crystal, symmetry, system, method, remark, result, experiment
tetragonal Pb2ZnReO6, I4/m, -, WC, -, density of states within about 0.2 eV of the Fermi energy 0.434 states/eV per atom; spin polarization near EF 20.53 %; largest single-site spin moment (m_max) 0.290 Bohr magnetons, -
Hf6AlGaN, F-43m, -, DFT (r2SCAN), -, density of states within about 0.2 eV of the Fermi energy 0.826 states/eV per atom, -
rhombohedral AgSmS2, R-3m, -, DFT (PBEsol), -, density of states within about 0.2 eV of the Fermi energy 2.316 states/eV per atom; average band velocity magnitude at EF 0.551 10⁵ m/s; spin polarization near EF 98.89 %; Voigt–Reuss–Hill shear modulus 17.44 GPa; Hill-averaged Young's modulus 48.40 GPa; elastic stiffness c11 121.9 GPa, -
V3Ta2Al, P4/mmm, on the lattice of V3W2Al, AM05, -, density of states within about 0.2 eV of the Fermi energy 0.917 states/eV per atom, -
trigonal Sr2Ni4GeSi (10-10), P-3m1, 3.5 Å thick film, WC, doubtful, density of states within about 0.2 eV of the Fermi energy 1.103 states/eV per atom, -
orthorhombic Sn2Ge5C, Cmm2, -, DFT (PBEsol), -, density of states within about 0.2 eV of the Fermi energy 0.151 states/eV per atom, -
Ba8Sr6Ir, R-3, "(0001) surface, 14.1 Å film", DFT (PBEsol), -, density of states within about 0.2 eV of the Fermi energy 1.143 states/eV per atom, -
orthorhombic V7Ru5 (010), Cmmm, 18.9 Å thick film, DFT (PBEsol), -, density of states within about 0.2 eV of the Fermi energy 0.928 states/eV per atom, -
L10 CoPt, -, +3.38% shear deformation between [100] and [001], WC, -, density of states within about 0.2 eV of the Fermi energy 1.110 states/eV per atom; average band velocity magnitude at EF 3.738 10⁵ m/s; spin polarization near EF -64.78 %; largest single-site spin moment (m_max) 1.932 Bohr magnetons; strain-induced change in total energy 6.916 meV/atom; τ_shear 4.981 GPa, "CoPt (P4/mmm): ordered moment = 1.7 μB (for Co, on a powder)"
tetragonal IrCoSi, P4/nmm, -, mBEEF, -, density of states within about 0.2 eV of the Fermi energy 0.869 states/eV per atom, -
hexagonal BaRuTe, P-6m2, -, r2SCAN+rVV10, -, density of states within about 0.2 eV of the Fermi energy 1.121 states/eV per atom, -
tetragonal Ba6CdAu, I4/mmm, -, r2SCAN+rVV10, -, density of states within about 0.2 eV of the Fermi energy 1.081 states/eV per atom, -
trigonal Zr2S2SeTe, P3m1, -, rVV10, -, density of states within about 0.2 eV of the Fermi energy 0.235 states/eV per atom; Voigt–Reuss–Hill shear modulus 20.11 GPa; Hill-averaged Young's modulus 50.51 GPa; elastic stiffness c11 99.36 GPa; elastic stiffness c12 24.06 GPa; elastic stiffness c13 13.19 GPa, -
hexagonal MnNi3 (0001), P63/mmc, 6.1 Å thick film, AM05, doubtful, density of states within about 0.2 eV of the Fermi energy 1.422 states/eV per atom; spin polarization near EF -38.27 %, -
cubic CaMgScIn, F-43m, -, DFT (PBEsol), -, density of states within about 0.2 eV of the Fermi energy 0.667 states/eV per atom; average band velocity magnitude at EF 2.888 10⁵ m/s; Voigt–Reuss–Hill shear modulus 30.65 GPa; Hill-averaged Young's modulus 75.75 GPa; elastic stiffness c11 67.56 GPa; elastic stiffness c12 37.83 GPa, -
rhombohedral Ta2Co3Cu, R-3m, +6.75% shear deformation between [0001] and [1-100], HSE12, -, density of states within about 0.2 eV of the Fermi energy 0.277 states/eV per atom; strain-induced change in total energy 21.63 meV/atom; τ_shear 8.208 GPa, -
Zn2SeTe, Pmmn, -, r2SCAN+SOC, -, density of states within about 0.2 eV of the Fermi energy 0.237 states/eV per atom, -
trigonal CrTiWN3, P3m1, -, DFT (r2SCAN), -, density of states within about 0.2 eV of the Fermi energy 0.402 states/eV per atom, -
Cu3Au-type HfIr3, -, -, revTPSS, -, density of states within about 0.2 eV of the Fermi energy 0.670 states/eV per atom; average band velocity magnitude at EF 5.054 10⁵ m/s, -
trigonal V6CN2, P-31m, cell parameters taken from Ta6CN2, DFT-LDA, -, density of states within about 0.2 eV of the Fermi energy 0.776 states/eV per atom, -
tetragonal AgAl (100), P4/mmm, 7.1 Å thick film, r2SCAN+SOC, doubtful, density of states within about 0.2 eV of the Fermi energy 0.335 states/eV per atom, -
tetragonal HfZrPt2Pd4, P4/mmm, "biaxial ε∥ = +1.6%, (110) plane", hybrid DFT (HSE06), "doubtful: the average over energy may be far from the value at the Fermi level itself, and can even change the other way", density of states within about 0.2 eV of the Fermi energy 0.167 states/eV per atom, -
AlBPSb, Pm, -2% biaxial strain in the (001) plane, DFT (r2SCAN), "doubtful: the k-mesh, or the interpolation on it, may be too coarse", density of states within about 0.2 eV of the Fermi energy 0.140 states/eV per atom, -
BaAl2NbO6, I-42m, at 2 GPa, revTPSS, -, density of states within about 0.2 eV of the Fermi energy 0.513 states/eV per atom, -